| Formula | Symmetry | Method | r2SCAN+SOC band gap [eV] | lab value |
|---|---|---|---|---|
| Cu2Ga2Te3S | C2 | r2SCAN with spin-orbit coupling | 0.74 | - |
| Bi3O3(OH)S | Cmc21, #36 | r2SCAN with spin-orbit coupling | 1.09 | - |
| Cs2RbCoCl6 | Fm-3m, #225 | r2SCAN with spin-orbit coupling | 1.97 | - |
| Na2PbSCl2 | I4/mmm, #139 | r2SCAN with spin-orbit coupling | 0.78 | - |
| PbLa3BiO4(SO4)S2 | Cc, #9 | r2SCAN with spin-orbit coupling | 0.75 | - |
| demicheleite-(I) (BiSI) | Pnma | r2SCAN with spin-orbit coupling | 1.27 | band gap 1.59 eV |
| LiSrAs | Pnma, #62 | r2SCAN with spin-orbit coupling | 1.41 | - |
| NaAuS2 | C2/m, #12 | r2SCAN with spin-orbit coupling | 0.78 | - |
| TaNbO4Br2 | Pm, #6 | r2SCAN with spin-orbit coupling | 1.77 | - |
| K3RhH4F10 | P-1, #2 | r2SCAN with spin-orbit coupling | 2.47 | - |
| KLiTe | P4/nmm, #129 | r2SCAN with spin-orbit coupling | 2.84 | - |
| Pb2PtI6 | P21/c, #14 | r2SCAN with spin-orbit coupling | 1.37 | - |